Simulation summary

With r2SCAN+D3(BJ), we obtain for Hg2MoWO8 (space group C2) a static dielectric constant κ of 12.

With r2SCAN+rVV10, we obtain for Rb3NbS4 (space group Pnma) an atomic volume of 31 Å³/atom.

Calculations on the Si<sub>0.375</sub>Ge<sub>0.625</sub>/Si<sub>0.96875</sub>Sn<sub>0.03125</sub> heterojunction grown on Si<sub>0.5</sub>Ge<sub>0.5</sub>(001) with HSE06+SOC yield a conduction band discontinuity ΔE<sub>c</sub> (positive if higher in Si<sub>0.96875</sub>Sn<sub>0.03125</sub>) of -0.472 eV, a valence band discontinuity ΔE<sub>v</sub> (positive if higher in Si<sub>0.375</sub>Ge<sub>0.625</sub>) of 0.360 eV, a theoretical energy gap of Si<sub>0.375</sub>Ge<sub>0.625</sub> of 0.936 eV and a theoretical energy gap of Si<sub>0.96875</sub>Sn<sub>0.03125</sub> of 0.824 eV.

Calculations on hexagonal Al<sub>2</sub>PtMg<sub>3</sub>Y<sub>3</sub> (space group P-62m) with r2SCAN meta-GGA yield a density of states at the Fermi energy of 0.62 per eV per atom.

With r2SCAN meta-GGA, we obtain for the rhombohedral PaYC<sub>2</sub>(10-14) surface (space group R-3m) a surface energy σ of 1.1 J/m2.

With r2SCAN meta-GGA, we obtain for tetragonal Sc<sub>3</sub>Si (space group P4<sub>2</sub>/n) a Sc 3d projected DOS at the Fermi level (states/eV per Sc atom) of 1.05 and a Si 3p projected DOS at the Fermi level (states/eV per Si atom) of 0.14.

With r2SCAN meta-GGA, we obtain for Sr2Ni16Ga (space group R3m) a Ni 3d orbital occupancy per atom of 8.9, a DOS-weighted average of E − E<sub>F</sub> over occupied Ni 3d states of -2.03 eV, a Ga 4s orbital occupancy per atom of 1.4, a DOS-weighted average of E − E<sub>F</sub> over occupied Ga 4s states of -7.64 eV, a Ga 4p orbital occupancy per atom of 2.6 and a DOS-weighted average of E − E<sub>F</sub> over occupied Ga 4p states of -4.49 eV.

Calculations on rhombohedral In<sub>4</sub>MgSc<sub>2</sub>Y (space group R-3m) with r2SCAN meta-GGA yield an interband imaginary permittivity ε″ at 0.5 eV of 71, an interband imaginary permittivity ε″ at 0.75 eV of 42, an interband imaginary permittivity ε″ at 1 eV of 41, an interband imaginary permittivity ε″ at 1.25 eV of 30, an interband imaginary permittivity ε″ at 1.5 eV of 28 and an interband imaginary permittivity ε″ at 2 eV of 22.

With r2SCAN meta-GGA, we obtain for orthorhombic SnPt<sub>5</sub>Pd<sub>2</sub> (space group Pbam) a ħω_p (intraband, unscreened) of 3.86 eV, a smallest principal Drude plasma energy ħω_p of 3.27 eV, a position of the lowest plasmon resonance of 23.51 eV, a −Re(ε)/Im(ε) at a wavelength of 633 nm of 0.60, an absorptance averaged over the solar spectrum in the opaque limit of 30 % and a T<sub>vis</sub> of a 10 nm film of 21 %.

Calculations on triclinic AlGaCdSSe<sub>3</sub> (space group P1) (+2% biaxial strain in the (001) plane) with GGA-PBEsol yield a lowest Γ-point phonon frequency excluding acoustic modes (imaginary reported as negative) of 64.02 cm^-1.

Calculations on RbIO3 (space group R3m) with HSE06 hybrid DFT yield an ε<sub>inf</sub> of 3.17, a refr. index of 1.78, an optical birefringence of 0.129, an electronic zero-frequency reflectivity R(0) of 0.079 and a high-frequency polarizability α<sub>∞</sub> of 9.38 Å³ per formula unit.

Calculations on monoclinic ordered Hf<sub>0.5</sub>Ti<sub>0.5</sub>SeTe (space group P2/m) (-2% uniaxial strain along [010]) with DFT-LDA yield an electronic DOS in a window of about ±0.2 eV centered on the Fermi energy of 0.310 states/eV per atom, a total energy per atom referenced to zero strain of 2.344 meV/atom and a longitudinal stress in uniaxial tension (+) or compression (−) of -1.360 GPa.

With HSE06 hybrid DFT, we obtain for V<sub>Ga</sub>-mediated Mg<sub>Ga</sub> diffusion in β-Ga<sub>2</sub>O<sub>3</sub> (net charge -4) (remark: The guest and the vacancy have formal charges of one sign, so they may repel, and be kept together only by the definition; this method missed its lab check) a diffusion barrier along [0 1 0] of 2.02 eV.

With r2SCAN+U, we obtain for monoclinic FeSrTeO<sub>6</sub> (space group C2) a u<sub>rms</sub>(Sr) along a at 298 K of 0.096 Å, an rms vibrational amplitude of Sr in the b direction at 298 K of 0.101 Å, a u<sub>rms</sub> of Sr along c at 298 K of 0.079 Å, a u<sub>rms</sub>(Fe) along a at 298 K of 0.072 Å, an rms vibrational amplitude of Fe in the b direction at 298 K of 0.068 Å and a u<sub>rms</sub> of Fe along c at 298 K of 0.090 Å.

With r2SCAN meta-GGA, we obtain for Y2Pd3Ga5 (space group Ibam) an average Bader volume per Y atom of 16.2 Å3, an average Bader volume per Pd atom of 21.2 Å3 and an average Bader volume per Ga atom of 17.2 Å3.

With r2SCAN+rVV10 with HSE06 band edges, we obtain for I-43d Bi4Si3O12(110) on P-4m2 InGaP2(112) [zincblende (110)] a valence band discontinuity ΔE<sub>v</sub> (positive if higher in Bi<sub>4</sub>Si<sub>3</sub>O<sub>12</sub>) of -2.13 eV.

With r2SCAN+rVV10 with HSE06 band edges, we obtain for P63/mmc MoS2(0001) on Pnma MoO3(100) a valence band discontinuity ΔE<sub>v</sub> (positive if higher in MoS<sub>2</sub>) of 2.83 eV and a conduction band discontinuity ΔE<sub>c</sub> (positive if higher in MoS<sub>2</sub>) of 1.07 eV.

With r2SCAN+U, we obtain for orthorhombic CrGaNiO<sub>4</sub> (space group Imma) an effective mass of holes in the a direction of 1.1 m0, a hole eff. mass (b direction) of 5.3 m0 and a hole effective mass along the c axis of 14 m0.

With r2SCAN+SOC, we obtain for electrons in Ga5As3S3 (space group Pmm2) a Seebeck coefficient S at T = 900 K and doping concentration 1e+18 cm⁻³ of -487 uV/K, a Seebeck coefficient S at T = 900 K and doping concentration 1e+19 cm⁻³ of -299 uV/K and a Seebeck coefficient S at T = 900 K and doping concentration 1e+20 cm⁻³ of -151 uV/K.

With r2SCAN+rVV10 with HSE06 band edges, we obtain for interstitial H in Pt2SnS6 (space group C2/m) (in the growth that favours it most) a defect formation energy with E<sub>F</sub> halfway between the VBM and CBM of 1.15 eV.

With r2SCAN meta-GGA, we obtain for rhombohedral InCe<sub>3</sub>Na<sub>4</sub>S<sub>8</sub> (space group R-3m) a total magnetic moment per atom of 0.1 μ_B/atom.

Calculations on tetragonal CoCeSb<sub>2</sub> (space group P4/nmm) with r2SCAN meta-GGA yield a d ln M/d ln V of 1.09.

With DD-RSH-CAM, we obtain for Al<sub>i</sub> in CaTi2O4-type Al<sub>2</sub>MgO<sub>4</sub> a (3+/+) CTL above the VBM of 6.09 eV and a (3+/+) CTL below the CBM of 3.00 eV.

With PET-OMAD-S+D3(BJ) (machine-learned potential), we obtain for a sheet of monoclinic InYI<sub>6</sub> (space group C2) (1 layer) an energy of cleavage of 0.3 J/m2.

Calculations on V<sub>Sr</sub> in hexagonal CuSrSb (space group P6<sub>3</sub>/mmc) (in the growth that favours it most) with r2SCAN+rVV10 with HSE06 band edges yield a defect formation energy with E<sub>F</sub> halfway between the VBM and CBM of 0.53 eV.

Calculations on magnesium incorporated on the dysprosium sublattice in AgDy₃GeS₇ (space group P6₃) with r2SCAN with HSE06 band edges (remark: further charges may be stable) yield a number of unpaired spins in the 0 charge state (4f electrons not counted) of 1 and a number of unpaired spins in the -1 charge state (4f electrons not counted) of 0.00.

Calculations on monoclinic V<sub>3</sub>Te<sub>2</sub>Se<sub>2</sub> (space group C2/m) with r2SCAN meta-GGA yield a ΔE<sub>f</sub> of -0.8 eV per atom.

Calculations on neutral V<sub>Sr</sub> in rhombohedral BiSrBa<sub>3</sub>O<sub>6</sub> (space group R-3) (Sr-rich) with r2SCAN meta-GGA yield a defect formation enthalpy ΔH<sub>f</sub> of 3.9 eV.

With r2SCAN meta-GGA, we obtain for titanite-type AlCaSiO<sub>4</sub>F a Ca RMS displacement per axis at 298 K of 0.090 Å, an Al RMS displacement per axis at 298 K of 0.060 Å, a Si RMS displacement per axis at 298 K of 0.056 Å, an O RMS displacement per axis at 298 K of 0.074 Å and a F RMS displacement per axis at 298 K of 0.078 Å.

With r2SCAN meta-GGA, we obtain for orthorhombic AlGa<sub>2</sub>Pt<sub>2</sub>PdZr<sub>3</sub> (space group Amm2) a rigidity modulus of 71.9 GPa, a Young's modulus of 188 GPa, a transverse contraction ratio of 0.31, a theoretical density of 9.83 g/cm3, a bulk modulus of 161 GPa and an A<sub>U</sub> of 0.48.

With r2SCAN+rVV10, we obtain for orthorhombic Sn<sub>2</sub>Cs<sub>2</sub>O<sub>3</sub> (space group Pnma) an atomic volume of 26 Å³/atom. Experimentally, it has a volume of 26.63 Å³/atom (diffraction).

Calculations on tetragonal V<sub>2</sub>KO<sub>5</sub> (space group P4/n) with r2SCAN+U yield a maximum local moment m<sub>max</sub> of 0.65 Bohr magnetons, a spontaneous magnetization of 0.00 T and an E(lowest non-FM order) − E(FM) of -2.8 meV per magnetic atom.